According to vdW-DF3-opt2, CTGS (CTGS) has an elastic constant C33 of 218 GPa, an elastic constant C44 of 29.1 GPa and an elastic constant C66 of 38.5 GPa. In experiments on it, the C33 is 225.1 GPa (impedance and pulse-echo), the C44 is 39.02 GPa (4.2 K, ultrasonic pulse-echo) and the C66 is 40.6 GPa (impedance and pulse-echo).

According to r2SCAN, calcite LuBO3 (R-3c) has an electrons per atom (filled shells, O 2p) of 4.9 and a band centre from the valence band top (filled shells, O 2p) of -2.82 eV.

At the r2SCAN+rVV10 level, Fe3At8 (C2/m, No. 12) shows a nearest neighbours (Fe–At) of 2.59 Å.

According to r2SCAN+rVV10, RbKHg2As2 (P-3m1, No. 164) (evaluated at temperature T = 300 K) has a median speed (heat carriers along the worst direction) of 1.0 km/s and a median lifetime (heat carriers along the worst direction) of 17 ps.

According to HSEsol, Cd3HgS2Te2 (P3m1, No. 156) (-1% [0001] uniaxial strain) has a volume of 29.1 Å³/atom.

At the r2SCAN level, ErNiGe3 (Cmmm) shows a shear modulus of 65.5 GPa, a Young's modulus of 164 GPa, a Poisson ratio of 0.25, a density of 8.41 g/cm³ and a hydrostatic bulk modulus of 108 GPa.

At the r2SCAN level, Ba3MgIn (Cmcm) shows an elastic constant (C11) of 36.9 GPa, an elastic constant (C12) of 9.4 GPa, an elastic constant (C13) of 1.9 GPa, an elastic constant (C22) of 20.5 GPa, an elastic constant (C23) of 9.3 GPa and an elastic constant (C33) of 35.0 GPa.

According to r2SCAN+rVV10 with HSE06 band edges, N at the S position in P2TeS6 (R3, No. 146) (9b lattice site, (x, y, z) = (-0.01, 0.31, 0.97), growth limit where this defect forms most easily) (remark: further charges may be stable) has a formation energy with Fermi level in mid gap of 1.87 eV.

At the PBEsol level, Sc2FeC2 (C2/m, No. 12) shows a density of states within about 0.2 eV of the Fermi level of 0.581 states/eV per atom, a spin polarisation near the Fermi level of 15.28 %, a shear modulus (Hill average) of 74.74 GPa, a Young's modulus (Hill average) of 191.0 GPa, a largest spin moment on one atom of 0.509 μB and a Poisson's ratio (Hill average) of 0.278.

At the SevenNet-l3i5 (machine-learned potential) level, K4Pd2S5O (Cm, No. 8) shows a bulk modulus of 40 GPa.

According to r2SCAN, K2YScS4 (P2/m, No. 10) has a mean Bader basin volume (K) of 20.7 Å³, a mean Bader basin volume (Y) of 14.3 Å³, a mean Bader basin volume (Sc) of 10.6 Å³ and a mean Bader basin volume (S) of 32.4 Å³.

According to r2SCAN, Sc2SnSe4 (C2/m) has a lowest optical phonon at the zone centre (negative if imaginary) of 50.44 cm⁻¹.

At the r2SCAN level, Mg2ZnP2 (P3m1, No. 156) shows a hole mass (in the ab plane) of 1.5 m_e and a hole mass (along c) of 0.23 m_e.

At the r2SCAN level, Zr5Al2Sn (I4/mcm, No. 140) shows a states at the Fermi level per eV per atom of its element (Zr 4d) of 0.98, a states at the Fermi level per eV per atom of its element (Al 3p) of 0.22, a states at the Fermi level per eV per atom of its element (Sn 5s) of 0.008 and a states at the Fermi level per eV per atom of its element (Sn 5p) of 0.12.

At the r2SCAN+U level, goethite (ferric oxyhydroxide) (Pnma, No. 62) (evaluated at temperature T = 300 K) shows a cubic forces at classical thermal displacements percent of harmonic of 18, a four phonon percent of heat carrying phonons scattering of 4 and a tunnelling percent of conductivity of 2.

According to r2SCAN, Nb3NiAl3Ge2 (P-62m, No. 189) has an electrons per atom (filled shells, Nb 4d) of 4.5, a band centre from the Fermi level (filled shells, Nb 4d) of -2.60 eV, an electrons per atom (filled shells, Ni 3d) of 8.9, a band centre from the Fermi level (filled shells, Ni 3d) of -2.85 eV, an electrons per atom (filled shells, Al 3p) of 2.2 and a band centre from the Fermi level (filled shells, Al 3p) of -4.46 eV.